At the DFT (PBEsol) level, Hf4Mo intermetallic (C2/m, monoclinic) shows a volume of 20.1 Å³ per atom.
According to r2SCAN+U+rVV10, KFe2I8 (C2/m) has a volume of 45.7 Å³ per atom.
At the r2SCAN+rVV10 level, the magnesium beryllium telluride MgBeTe2 (P3m1, trigonal) shows a volume of 24.2 Å³ per atom.
At the DFT (r2SCAN) level, the magnesium niobium silicide MgNb2Si (P4_2/mmc, tetragonal) shows a volume of 16.7 Å³ per atom.
According to PET-OMat-S (machine-learned potential), AuAgPd2In2 intermetallic (P3m1, trigonal) (biaxially strained by +1% in the (0001) plane) has a volume of 18.2 Å³ per atom.
According to DFT (r2SCAN), the gold bismuth sulfide Au3BiS4 (I-42m, tetragonal) (remark: doubtful: two programs disagree under PBEsol) has a volume of 24.3 Å³ per atom.
At the PET-MAD-S 1.6 (machine-learned potential) level, KHCl2 (I4/mcm, tetragonal) shows a volume of 23.5 Å³ per atom.
At the TM level, MgSnAsSb (R3m) shows a volume of 30.2 Å³ per atom.
According to DFT (r2SCAN), LuAuSSe (R-3m) has a volume of 22.5 Å³ per atom.
At the r2SCAN+rVV10 level, ThSe (Fm-3m) shows a volume of 26.0 Å³ per atom. In experiments on it, the volume is 25.19 Å³/atom (diffraction).
According to hybrid DFT (HSE06), K2MgTiTe4 (I-42m) has a volume of 34.3 Å³ per atom.
According to DFT (r2SCAN), HfTi2VCN3 (P4/mmm, tetragonal) has a volume of 10.1 Å³ per atom.
At the r2SCAN+rVV10 level, Li3MgPt2 (Pmm2) shows a volume of 14.3 Å³ per atom.
At the DFT (r2SCAN) level, Mg2SnSe4 (Pnma) shows a volume of 25.4 Å³ per atom.
At the DFT (r2SCAN) level, the protactinium uranium sulfide PaU3S4 (R-3m, rhombohedral) shows a volume of 21.4 Å³ per atom.
According to DFT (r2SCAN), the rubidium plutonium tantalum oxide Rb2PuTa3O12 (R-3m, rhombohedral) has a volume of 16.3 Å³ per atom.